Calculated properties

Calculations on EuZrS3 (Pnma) with DFT-HSE06 yield a theoretical minimum direct band gap of 0.95 eV. In the lab, EuZrS3 (Pnma) shows an optical gap of 1.09 eV (at an unstated temperature, by ultraviolet-visible-near-infrared spectroscopy). Calculations on Y3ScO6 (Cmc2_1) (for T = 600 K) with DFT-r2SCAN yield a 50% quantile of the κL-weighted phonon frequency distribution for a 100 nm grain size of 74 cm^-1 and a 90% quantile of the κL-weighted phonon frequency distribution for a 100 nm grain size of 261 cm^-1. Calculations on MoP2O6(P2O7) (P212121) with DFT-r2SCAN yield a ΔE_hull of 93 meV/atom, a cohesion energy of 5.18 eV atom⁻¹ and a density of 3.01 g/cm³. Calculations on MgVO3 (Cmcm) (biaxially strained by +0.8% in the (100) plane) with revTPSS yield a net magnetic moment μ of 0.20 μB/atom. With r²SCAN+rVV10, we obtain for C12H10N2O7S2Zn2 (P-1) an atomic volume of 10.1 Å3/atom. Calculations on MnTiS4 (P2/m) with r²SCAN+rVV10 yield a K0 of 39 GPa. With DFT-r2SCAN, we obtain for MgPtZn (Amm2) a real dielectric function ε1(633 nm) of -10 and an absorptive part ε2 of the complex permittivity for 633 nm light of 16. With r²SCAN+U, we obtain for LiMoF4 (P2_1/c) a Li–F nearest-neighbor distance of 2.01 Å and a Mo–F nearest-neighbor distance of 2.03 Å. With MACE-MPA-0 (machine-learned potential), we obtain for La2PdZnP2O2 (P-4m2) a lowest ω_opt(Γ) (< 0 if imaginary) of 58.41 cm^-1. Calculations on Na2CrHf2S6 (C2/m) with DFT-r2SCAN yield an absolute local spin moment on Cr including SOC of 3.35 μ_B. Calculations on Ba2Pd6AlSn (C2/m) with DFT-r2SCAN yield a mean Bader effective charge QB of Ba of 1.33 e, a mean Bader effective charge QB of Pd of -0.77 e, a mean Bader effective charge QB of Al of 1.69 e and a mean Bader effective charge QB of Sn of 0.29 e. Calculations on the point defect Br_{Se} in a sheet of ordered GaTe0.25Se0.25S0.5 (1 in every 4 substituted) with DFT-PBEsol (remark: doubtful) yield a workfunction of 3.70 eV. With r²SCAN shifted to the HSE06 gap + SOC, we obtain for CsLiZnTe2 (I-4m2) a real part of the refractive index at 589 nm with the electric field perpendicular to c of 2.63 and a refractive index n in the crystallographic c direction at λ = 589 nm of 2.54. With r²SCAN+rVV10, we obtain for Y7RuI12 (R-3) a volume magnetization μ0M of 0.016 T and a spin polarization at the Fermi level of -54 %. With DFT-r2SCAN, we obtain for FeGeOSe (Pca2_1) a n(Fe 3d) per atom summed over filled states of 6.4, a centre of gravity of the occupied Fe 3d states with respect to the top of the valence band of -3.06 eV, a n(Ge 4s) per atom summed over filled states of 1.6, a centre of gravity of the occupied Ge 4s states with respect to the top of the valence band of -6.38 eV, a n(Ge 4p) per atom summed over filled states of 1.4 and a centre of gravity of the occupied Ge 4p states with respect to the top of the valence band of -4.09 eV. With DFT-r2SCAN, we obtain for RhO(SO4) (C2/c) (remark: has imaginary modes; without LO-TO splitting) a highest phonon wavenumber at q = 0 (without LO–TO splitting) of 1145 cm^-1.